Simulation summary

compound  space group  case  theory  remark  result  measured
Bi6GeSe10  R-3m  -  r²SCAN+rVV10  -  ratio of bulk modulus to shear modulus 1.62; longitudinal sound velocity 2.97 km/s; shear-wave speed cs 1.73 km/s; average speed of sound 1.92 km/s; Debye temperature 188 K; minimum lattice thermal conductivity 0.39 W/mK  -
CrN₂  P6̄m2  -  r2SCAN  signs depend on the cell's orientation  second-harmonic generation coefficient d22 -50.9 pm/V  -
FePdS₂  P6̄m2  -3% [0001] uniaxial strain  PBEsol  doubtful  c-axis length 7.051 angstrom; shortest S–neighbor distance in the first coordination shell 2.208 angstrom; maximum distance from S to its first-shell neighbors 2.216 angstrom; mean transverse strain ε_trans 0.824 %  -
ZrPtGe  Pnma  -  r²SCAN + SOC  The undoped crystal's own electrons and holes change the coefficient by 10 μV/K or more up to 10²⁰ per cm³ at 300 K, up to 10²¹ at 600 K and up to 10²¹ at 900 K, and the second set's often at heavier doping and lower temperature too. Those values, of which some even have their sign reversed, hang on the overlap, and on giving electrons and holes the same relaxation time. HSE06 gives these bands no gap  300 K intrinsic carrier concentration 9.4e+19 cm^-3; 600 K intrinsic carrier concentration 1.8e+20 cm^-3; 900 K intrinsic carrier concentration 3.4e+20 cm^-3  -
beta-Ga2O3  C2/m  vacancy of Ga next to a vacancy of O  r2SCAN  v_Ga–v_O can rearrange into a lower defect; the host may rearrange around v_Ga(-2); v_Ga can rearrange into a lower defect  binding energy of the complex (isolated defects minus complex) for V_Ga′′ + V_O•• ⇌ (V_Ga–V_O)× 3.37 eV  -
ilmenite ZnSnO₃  -  -  r2SCAN  -  r2SCAN band gap at 300 K 1.66 eV  optical gap = 3.7 eV (at an unstated temperature, by optical absorption)
C₁₂H₁₁FeNO₅S  P1̄  -  r²SCAN+rVV10  -  number of electrons in occupied 2p states per N atom 3.6; nitrogen 2p band centre (filled states only, valence band top at zero) -5.70 eV; number of electrons in occupied 1s states per H atom 0.6; hydrogen 1s band centre (filled states only, valence band top at zero) -5.92 eV; number of electrons in occupied 3d states per Fe atom 6.8; iron 3d band centre (filled states only, valence band top at zero) -1.54 eV  -
Sn₃Te₂Se  P3m1  -  r²SCAN+rVV10  -  D_calc 6.34 g/cc; decomposition energy (negative if stable) 19 meV/atom; atomisation energy per atom 3.35 eV/atom  -
PbCdNiF₆  P3̄1c  -  r²SCAN+U  -  in-plane (ab) hole effective mass 5.4 m_0; hole effective mass along the c axis 2.8 m_0  -
Ba₂ThS₄  Pbam  -  r²SCAN+rVV10  -  energy above the ground-state hull 14 meV/atom; atomisation energy per atom 5.72 eV/atom; D_calc 4.96 g/cc; E_form (SOC) -2.420 eV/atom  -
CdSnSeTe  R3m  -  vdW-DF-C09  doubtful: it includes the strain energy of another functional's geometry  formation energy from the elements -0.18 eV/atom  -
ZrAs  Fm-3m  -  linear response in r²SCAN  -  λ 0.91  -
Na₂MgAlF₇ weberite  -  vacancy-mediated F self-diffusion, ion charge: -1, path: the easiest that leads in all three directions  r²SCAN on a learned potential's paths  -  migration energy for three-dimensional diffusion 0.47 eV  -
SmZnPO  R3̄m  -  r2SCAN  -  average on-site force constant of Sm 188 N/m; average on-site force constant of Zn 95 N/m; average on-site force constant of P 154 N/m; average on-site force constant of O 147 N/m  -
GdEr4Al15  R-3m  -  r2SCAN  4f levels left out  calculated electronic band gap 0.00 eV  -
Sc₂PdSn  Fm3̄m  -  PBEsol  -  bulk modulus 100 GPa  -
GaAs  -  As–B complex (As_Ga–B_Ga)  HSE06  -  binding energy of the complex (isolated defects minus complex) for EF at the VBM 0.00 eV; binding energy of the complex (isolated defects minus complex) for EF at midgap 0.10 eV; binding energy of the complex (isolated defects minus complex) for EF at the CBM 0.19 eV; binding energy of the complex (isolated defects minus complex) for neutral defects 0.19 eV  -
Sr3Si2As4  C2/c  (11-1) surface, ending in SrAs over Sr, from the bulk band edges  HSE06  -  CBM depth below vacuum 1.41 eV  -
Cs2BaOsO6  Fm-3m  -  r2SCAN  -  energy above the ground-state hull 0.0 meV/atom; atomisation energy per atom 4.68 eV/atom; D_calc 6.26 g/cc; E_form (SOC) -1.822 eV/atom  -
TaNi₃Pt₄  I4/mmm  (101) surface, top layer Pt, then Ta  r2SCAN  -  work function Φ 4.92 eV  -
Eu2AuGe3  Fmmm  -  r2SCAN  -  avg. Bader charge (Eu) 1.37 e; avg. Bader charge (Au) -1.04 e; avg. Bader charge (Ge) -0.57 e  -
BaInP  Pnma  -  r²SCAN+rVV10  without LO-TO splitting  top zone-centre optical mode 305 cm-1  -
Pt₈Al₂Si  C2/m  -  r2SCAN  -  imaginary dielectric function ε2 (interband only) at 3 eV 14; imaginary dielectric function ε2 (interband only) at 5 eV 6.9  -
LiMnSb  P4/nmm  -  r2SCAN  -  energy above the ground-state hull 20 meV/atom; atomisation energy per atom 2.95 eV/atom; D_calc 4.51 g/cc; E_form (SOC) -0.495 eV/atom  -
Al2BiP  I-42d  -  r²SCAN+rVV10  -  ratio of bulk modulus to shear modulus 1.79; longitudinal sound velocity 4.90 km/s; shear-wave speed cs 2.78 km/s; average speed of sound 3.09 km/s; Debye temperature 313 K; minimum lattice thermal conductivity 0.67 W/mK  -
Cs₄SrSn₃Se₉  R3  -  r²SCAN and r²SCAN+rVV10  -  total (electronic + ionic) dielectric constant 8.9  -
Rb2Li2HfTe4  C222  -  r²SCAN+rVV10  -  energy above the ground-state hull 2 meV/atom; atomisation energy per atom 3.58 eV/atom; D_calc 4.61 g/cc; E_form (SOC) -1.175 eV/atom  -
Sc5Mg2Rh2Ga  P4/mbm  -  r2SCAN  -  color coordinate L* 76; color coordinate a* 1; yellowness (b*) 4; chroma (C*ab) 4  -
Ba₂SrCaSe₄  Cmmm  -  SCAN+rVV10  -  calculated electronic band gap 2.37 eV  -
Y₆AgSe₅  C2/m  -  r2SCAN  -  imaginary dielectric function ε2 (interband only) at 0.5 eV 37; imaginary dielectric function ε2 (interband only) at 0.75 eV 35; imaginary dielectric function ε2 (interband only) at 1 eV 35; imaginary dielectric function ε2 (interband only) at 1.25 eV 29; imaginary dielectric function ε2 (interband only) at 1.5 eV 18; imaginary dielectric function ε2 (interband only) at 2 eV 7.9  -
Tl₅Br₄F  I4/mmm  -  r²SCAN+rVV10  -  CBM effective mass 1.40 m_0  -
zircon-type ZrSiO₄  -  vanadium hopping between interstitial positions, q = +2, unpaired electrons: 3  r2SCAN  -  Em along [0 0 1] 1.05 eV; three-dimensional diffusion barrier (upper limit) 3.02 eV  -